Al0.8125Ga0.1875As0.1875Sb0.8125/InAs heterojunction, strained to GaSb (001) | HSE06 + SOC | conduction band offset (InAs relative to Al0.8125Ga0.1875As0.1875Sb0.8125) -1.292 eV | valence band offset (Al0.8125Ga0.1875As0.1875Sb0.8125 relative to InAs) 0.191 eV | calculated bandgap of Al0.8125Ga0.1875As0.1875Sb0.8125 1.363 eV | calculated bandgap of InAs 0.263 eV
olivine CoMgO4Si | r²SCAN+U | effective mass of electrons 23.00 mₑ
antiferroelectric orthorhombic lead hafnium oxide | r²SCANh | lattice parameter a 5.863 Å | b lattice parameter 11.719 Å | lattice parameter c 8.174 Å [observed: a = 5.84, b = 11.7, c = 8.19 Å (single crystal, 295 K, single-crystal X-ray diffraction, on the paper's own axes)]
LaC (space group I4/mmm) | LDA | volume 19.2 Å³/atom
AgGaZn6 (space group Amm2) | r²SCAN | unscreened free-electron (Drude) plasma energy 8.54 eV | smallest eigenvalue of the unscreened plasma frequency tensor 8.33 eV | lowest plasmon frequency 12.15 eV | plasmonic figure of merit −ε′/ε″ at 633 nm 3.8 | solar absorptivity of the opaque material 11 % | visible transmittance T_vis at a film thickness of 10 nm 22 %
BaCaBiF (space group P4/nmm) | r²SCAN+D3(BJ) | formation energy -2.24 eV/atom
S4Sn2U (space group Pbam) | r²SCAN+rVV10 | net spin moment 0.29 Bohr magnetons per atom
Y3Mg3Ir2Au (space group P-62m) | r²SCAN | formation energy -0.71 eV/atom
Fe4MnN5 (space group R3m) | r²SCAN | B_0 162 GPa
Ag3BiF8 (space group P2) | r²SCAN | calculated E_g 0.00 eV
CaO8PbY4 (space group F-43m) | LDA | reciprocal of the direction-averaged inverse hole effective mass 2.014 mₑ
ClH3Li4O3 (space group P21/m) | r²SCAN | Li RMS displacement per axis at 298 K 0.142 Å | O RMS displacement per axis at 298 K 0.131 Å | H RMS displacement per axis at 298 K 0.197 Å | Cl RMS displacement per axis at 298 K 0.142 Å